When HfIr (space group P4/mmm) is calculated with DFT (LDA), the average volume per atom is 17 A^3/atom.
We ran r2SCAN+U on CrFeMgO4 (space group P4_122) and found that its E_form is -2.3 eV atom⁻¹.
We ran r2SCAN+U on Li2O12P3Ti2 (space group Pbcn) and found that its mean Bader effective charge QB of Li is 0.91 e, its mean Bader effective charge QB of Ti is 2.35 e, its mean Bader effective charge QB of P is 3.91 e and its mean Bader effective charge QB of O is -1.52 e.
We ran DFT-r2SCAN on Mn2RuV3 (space group P4/mmm) and found that its density of states at the Fermi energy is 0.63 per eV per atom.
We ran DFT-r2SCAN on MgScY2 (space group P4/mmm) and found that its imaginary part of the dielectric constant due to interband transitions at 0.5 eV is 82, its imaginary part of the dielectric constant due to interband transitions at 0.75 eV is 42, its imaginary part of the dielectric constant due to interband transitions at 1 eV is 31, its imaginary part of the dielectric constant due to interband transitions at 1.25 eV is 21, its imaginary part of the dielectric constant due to interband transitions at 1.5 eV is 15 and its imaginary part of the dielectric constant due to interband transitions at 2 eV is 14.
When Br6LaPuRb (space group P-31c) is calculated with r2SCAN+rVV10 shifted to the HSE06 gap, the refractive index perpendicular to the c axis at 589 nm is 2.02 and the real part of the refractive index for E ∥ c at 589 nm is 1.76.
When CrO7RbV2 (space group P2/c) (at 600 K) is calculated with r2SCAN+U, the third-order anharmonic force in classically sampled thermal configurations as a percent of the harmonic force is 20, the 100 × τ_4ph⁻¹/τ_total⁻¹ for heat-carrying modes is 16 and the off-diagonal contribution to lattice thermal conductivity in percent is 23.
We ran DFT-r2SCAN on Y2MgRh5Ge2 (space group P4/mbm) and found that its average volume per atom is 17 A^3/atom.
When CaLaNi2 (space group R3m) is calculated with r2SCAN+rVV10, the average volume per atom is 25 A^3/atom.
When Pd3P2S8 (palladium thiophosphate) (space group P-3m1) is calculated with r2SCAN-L, the average volume per atom is 24 A^3/atom. Experiment gives it a volume of 22.54 Å³/atom (diffraction).
We ran r2SCAN+rVV10 on hexagonal Zr5Al3C(10-10)/perovskite CaSnO3(001) (remark: this method failed a lab check: work of separation) and found that its ideal work of separation is 3.45 J m-2.
We ran DFT-HSE06 on Si-site Sn in amorphous Hf–Si–O (16.7 at.% Hf, 16.7 at.% Si and 66.7 at.% O) (mean over sites) (remark: this method failed its lab check; a learned potential made the glass) and found that its transition level ε(0/2-) measured from the VBM is 3.76 eV and its transition level ε(0/2-) measured down from the CBM is 2.18 eV.
When N6Na3Np2Ta (space group C2/m) is calculated with DFT-r2SCAN, the E_form is -1.1 eV atom⁻¹.
We ran r2SCAN+SOC on Ga3PAsSb (space group Cm) and found that its average volume per atom is 24 A^3/atom.
We ran DFT-r2SCAN on InIr2Y2 (space group P4/mbm) and found that its theoretical density is 10.48 g/cm3, its energy relative to competing phases is 95 meV per atom, its E_coh is 5.73 eV atom⁻¹ and its electronic density of states at the Fermi level N(EF) is 0.52 per eV per atom.
When CuAl2O4 (space group I41/amd) (at 600 K) is calculated with DFT-r2SCAN, the lattice thermal conductivity κL in the a direction is 3.5 W/mK, the lattice thermal conductivity along the b axis is 3.5 W/mK and the lattice thermal conductivity κl in the c direction is 3.5 W/mK.
We ran r2SCAN+rVV10 on Cmcm ZrSi2(010) on Pm-3m Ni3Ge(111) and found that its ideal work of separation is 3.90 J m-2, its shortest nearest-neighbour distance across the interface is 2.25 angstrom and its contact potential difference (CPD) is 0.32 eV.
When PdPt3Y4 (space group Pmm2) is calculated with DFT-r2SCAN, the real part of the dielectric function at 633 nm is 0.25 and the imaginary relative permittivity (2nk) at 633 nm is 12.
When a SrVO3/GaN(0001) Schottky contact is calculated with r2SCAN with HSE06 band edges (remark: this method failed its lab check), the electron barrier height is 0.29 eV and the hole barrier height is 2.86 eV.
When AgAu4Sb (space group Cmmm) is calculated with DFT-HSE06, the calculated band gap including spin-orbit coupling is 0.00 eV.
When Ni2Mn3Cr(PO4)6 (space group P1) is calculated with r2SCAN+U, the chromium site moment is -2.38 Bohr magnetons.
We ran PBE0 on a N interstitial neighboring Al-site Sc in wurtzite aluminum nitride and found that its transition level ε(2+/+) measured from the VBM is 0.93 eV, its transition level ε(+/0) measured from the VBM is 2.13 eV, its transition level ε(0/-) measured from the VBM is 2.98 eV and its transition level ε(-/3-) measured from the VBM is 5.30 eV.
When Te3SeO8 (space group P-1) is calculated with GW (G0W0@r2SCAN), the calculated minimum direct energy gap is 4.46 eV, the renormalisation factor Z at the valence-band maximum is 0.77, the Z factor at the conduction band edge is 0.81, the calculated band gap including spin-orbit coupling is 4.35 eV and the calculated SOC-corrected minimum direct gap is 4.38 eV.
We ran r2SCAN shifted to the HSE06 gap on AgAl2O2(PO4) (space group C2/c) and found that its long-wavelength limit of the optical refractive index n∞ is 1.66, its electronic contribution to the dielectric constant is 2.75, its index of refraction at 589 nm is 1.67, its long-wavelength birefringence is 0.028, its birefringence at 589 nm is 0.029 and its νd is 66.
When B2Ir2Zn (space group I4/mmm) is calculated with PBEsol+SOC, the phonon energy at which the cumulative resistivity at 77 K reaches 50% of its total is 12 meV.
When F6NiRh (space group R-3) (at 600 K) is calculated with r2SCAN+U, the frequency at which the normalised accumulated lattice thermal conductivity reaches 50% is 68 cm⁻¹ and the frequency at which the normalised accumulated lattice thermal conductivity reaches 90% is 179 cm⁻¹.
When Sr4Bi2O (space group P21/m) is calculated with r2SCAN+rVV10, the bulk modulus divided by modulus of rigidity is 1.57, the compressional wave velocity is 3.06 km s⁻¹, the sound velocity vT (shear mode) is 1.79 km s⁻¹, the Debye sound velocity vD is 1.99 km s⁻¹, the T_Debye is 183 K and the theoretical minimum κL is 0.35 W/mK.
We ran r2SCAN+U on F5MoZn (space group P2_1/c) and found that its C46 is -1.8 GPa.
We ran rev-vdW-DF2 on YNbO4 (yttrium niobate) (space group P2/c) (at 5 GPa) and found that its average volume per atom is 12 A^3/atom. When YNbO4 (C2/c) at ambient pressure is measured, the volume is 12.22 Å³/atom (diffraction).
We ran DFT-r2SCAN on LiCd2GaS4 (space group I-42m) and found that its distance to the convex hull is 6 meV per atom, its E_coh is 3.29 eV atom⁻¹ and its theoretical density is 3.93 g/cm3.
When AlB4C4Li (space group C2/m) is calculated with DFT-r2SCAN, the net magnetic moment μ is 0.0 μ_B/atom.
When HfPd4Zn2Ga (space group P4/mmm) is calculated with DFT-r2SCAN, the Pd NQCC (absolute value) is 92.4 MHz, the highest Pd NQR frequency is 27.5 MHz, the electric field gradient Vzz at Ga is 1.61 ×10²¹ V/m², the asymmetry parameter of the electric field gradient at Ga is 0.00, the Ga NQCC (absolute value) is 6.65 MHz and the highest Ga NQR frequency is 3.33 MHz.